crystal  space group  system  method  result  measured
Au₄Se₄Br₃Cl  P1, No. 1  -  PBEsol  lowest optical phonon at the zone centre (negative if imaginary) 20.98 cm⁻¹  -
tetragonal SiS₂  I4̄2d, No. 122  (001) plane strained biaxially by +1.6%, remaining dimensions unchanged  r2SCAN  lowest optical phonon at the zone centre (negative if imaginary) 120.0 cm⁻¹  -
BaSrCu₃O₅  Amm2, No. 38  -2% (001) biaxial strain  MACE-MPA-0 (machine-learned potential)  lowest optical phonon at the zone centre (negative if imaginary) 48.81 cm⁻¹  -
C40 CrSi₂  -  -1% (0001) biaxial strain  r2SCAN  lowest optical phonon at the zone centre (negative if imaginary) 211.6 cm⁻¹; mean lattice thermal conductivity at 300 K 31.87 W/(m K); lattice thermal conductivity across the c axis at 300 K 30.00 W/(m K); lattice thermal conductivity along the c axis at 300 K 35.60 W/(m K); mean lattice thermal conductivity at 300 K with a single isotope of each element 34.36 W/(m K)  unstrained CrSi2 (P6222): thermal conductivity 6.28 W/(m K), thermal conductivity 10.5 W/(m K) (single crystal, in the basal plane, 300 K, less the electrons' part), thermal conductivity 14.5 W/(m K) (single crystal, along c, 300 K, less the electrons' part)